We ran DFT (PBE) on ZnSe and found that its mean atomic volume is 23.8 A^3/atom. Measurements on ZnSe (F-43m) find a volume of 22.55 Å³/atom (diffraction).

We ran r2SCAN+rVV10 on YTh2Se4 (C2/m) and found that its width of the photon-energy interval showing hyperbolic behaviour is 0.30 eV, its CIE 1976 a,b chroma is 13, its lightness index L* is 46, its a* is 7, its colour coordinate b* is -11 and its minimum ħω_p over polarizations is 1.24 eV.

When βII-Li3VO4 is calculated with PBEsol's harmonic phonons, the band-gap ZPR (fixed lattice) is -924 meV and the electron–phonon renormalisation of the band gap at 300 K without thermal expansion is -1109 meV.

When Rh4Ir (P-3m1) is calculated with DFT (r2SCAN), the density ρ is 14.49 g cm⁻³, the atomization energy per atom is 5.77 eV atom⁻¹ and the electronic density of states at the Fermi level N(EF) is 1.28 per eV per atom.